We ran r²SCAN on Ba3MgRu2O9 in P63/mmc (at 300 K) and found that its frequency below which phonons contribute 50% of κ$_{L}$ is 57 1/cm and its frequency below which phonons contribute 90% of κ$_{L}$ is 178 1/cm. We ran r²SCAN shifted to the HSE06 gap on Ba$_{3}$Pu$_{4}$O$_{12}$ in Im-3, no. 204 and found that its long-wavelength refractive index is 2.19, its ε$_{inf}$ is 4.78, its n(589 nm) is 2.35, its direct absorption onset at α = 1 μm⁻¹ is 2.52 eV, its calculated E$_{onset}$ − E$_{g}$ is 0.11 eV and its direct absorption onset at α = 10 μm⁻¹ is 2.83 eV. When Th2Au3Ga in Pmm2 is calculated with r²SCAN, the average Bader charge of Th is 1.82 e, the average Bader charge of Au is -1.13 e and the average Bader charge of Ga is -0.25 e. We ran r²SCAN on η-AuSn$_{4}$ in Ccce, no. 68 (under biaxial strain of +0.8% in the (010) plane) and found that its mean atomic volume is 25.7 Å³ per atom. In experiments on unstrained AuSn4 (Aea2), the volume is 24.84 Å³/atom (diffraction). When K$_{2}$CeBiSe$_{4}$ in P2/m, no. 10 is calculated with r²SCAN+rVV10, the largest sphere-integrated spin magnetic moment is 1.02 μ_B. When hexagonal CrSi$_{2}$ is calculated with r²SCAN, the mean atomic volume is 11.6 Å³ per atom. In the lab, it shows a volume of 12.02 Å³/atom (diffraction). When Co substituting for Fe (site 1 of 2) in YbFe2 in P63/mmc (12.5% Co) is calculated with PBEsol, the spin polarization near E$_{F}$ is -34.95 % and the largest local magnetic moment (spin contribution) is 1.677 μ_B. When K$_{2}$CeBr$_{2}$Cl$_{4}$ in C2/m, no. 12 is calculated with r²SCAN+rVV10, the formation energy relative to the convex hull is 31 meV/atom, the crystal binding energy relative to isolated atoms is 3.78 eV/atom and the crystallographic density D$_{x}$ is 3.07 g/cm^3. When Y$_{5}$Au$_{2}$Bi in I4/mcm, no. 140 is calculated with r²SCAN, the bulk modulus is 65 GPa. When ordered Mg$_{0.5}$Zn$_{0.5}$In in R-3m, no. 166 is calculated with r²SCAN, the magnesium electric field gradient (V$_{zz}$) is -0.58 ×10²¹ V/m², the electric field gradient asymmetry η at the magnesium nucleus is 0.00, the Mg quadrupolar coupling constant C$_{Q}$ (absolute value) is 2.77 MHz, the Mg NQR frequency ν$_{NQR}$ (highest line) is 0.831 MHz, the zinc electric field gradient (V$_{zz}$) is -3.92 ×10²¹ V/m² and the electric field gradient asymmetry η at the zinc nucleus is 0.00. When C$_{14}$H$_{14}$MnN$_{2}$O$_{5}$S$_{2}$ in C2/c, no. 15 is calculated with r²SCAN+rVV10, the effective mass of electrons is 2.50 m_e. We ran r²SCAN on NpPuO$_{6}$Br$_{2}$ in C2/m, no. 12 and found that its DOS at the Fermi level (SOC included) is 0.35 per eV per atom. We ran r²SCAN+rVV10+SOC on a (100) slab of ordered PbSnSe$_{0.5}$Te$_{1.5}$ in C2/m, no. 12 (thickness t = 21.8 Å) and found that its CBM depth below vacuum is 4.51 eV. When NaTlMnI$_{6}$ in P312, no. 149 is calculated with HSE06, the calculated minimum direct band gap is 0.23 eV. We ran r²SCAN on La$_{2}$Co$_{3}$RuSi$_{4}$ in P-4m2, no. 115 and found that its μ_0M_s is 0.085 T and its spin polarisation at the Fermi level is 13 %. We ran r²SCAN on Ba$_{4}$HfO$_{6}$ in R-3c, no. 167 and found that its B/G ratio is 2.12, its v$_{l}$ is 4.48 km s⁻¹, its shear sound velocity is 2.41 km s⁻¹, its Debye sound velocity v$_{D}$ is 2.69 km s⁻¹, its T$_{Debye}$ is 304 K and its amorphous limit of the lattice thermal conductivity is 0.75 W m⁻¹ K⁻¹. When a N substitutional on O next to a Ga monovacancy (NO–VGa) in β-Ga$_{2}$O$_{3}$ in C2/m, no. 12 is calculated with HSE06 (remark: N_O–v_Ga can rearrange into a lower defect; the host may rearrange around v_Ga(-2); v_Ga can rearrange into a lower defect), the E$_{bind}$ for Fermi energy at mid-gap (> 0 is attractive) is 3.50 eV. When perovskite GdGaO$_{3}$ is calculated with r²SCAN, the orientation-averaged linear expansion coefficient α(300 K) is 8.2 10⁻⁶/K, the average linear thermal expansion coefficient between 300 and 1000 K is 9.5 10⁻⁶/K, the coefficient of thermal expansion at room temperature in the full quasiharmonic approximation is 8.5 10⁻⁶/K, the average Gruneisen parameter at room temperature is 1.60, the thermal pressure coefficient γ$_{V}$ at room temperature is 4.7 MPa/K and the relative volume increase due to zero-point motion is 0.72 % of volume. When K$_{2}$PuO$_{2}$Cl$_{4}$ in C2/m, no. 12 is calculated with r²SCAN+rVV10, the effective density of states in the valence band at room temperature is 5.1e+19 cm^-3, the E(VB) − E(VB−1) in the spin channel of the valence-band maximum is 0.45 eV and the energy distance to the opposite-spin VBM is 0.53 eV. We ran r²SCAN with HSE06 band edges on a Tb substitutional on Sr (TbSr) in ordered Ba$_{0.25}$Sr$_{0.75}$F$_{2}$ in Pm-3m, no. 221 (growth conditions most conducive to defect formation) (remark: further charges may be stable) and found that its defect formation energy at mid-gap is -2.61 eV. When CsGaSe4Zn2 in I222 is calculated with r²SCAN+D3(BJ)-ATM, the lowest zone-center optical phonon frequency (negative if imaginary) is -42.07 1/cm, the mean high-frequency relative permittivity is 4.941 and the n$_{∞}$ (orientational average) is 2.223. When ordered ScTe$_{0.5}$Se$_{0.375}$S$_{0.125}$ in R-3m, no. 166 is calculated with r²SCAN, the reflectivity for light of wavelength 450 nm is 22 %, the reflectivity for light of wavelength 550 nm is 32 %, the reflectivity for light of wavelength 633 nm is 40 % and the reflectivity for light of wavelength 650 nm is 42 %. We ran r²SCAN + SOC on PbMn(PO$_{4}$)$_{2}$ in C2/m, no. 12 and found that its magnetocrystalline anisotropy K is 0.056 MJ/m³ and its E$_{MAE}$ is 0.052 meV per magnetic atom. We ran r²SCAN+rVV10 on a (112) slab of LaVO$_{4}$ in I4$_{1}$/a, no. 88 and found that its surface formation energy is 1.03 J/m^2.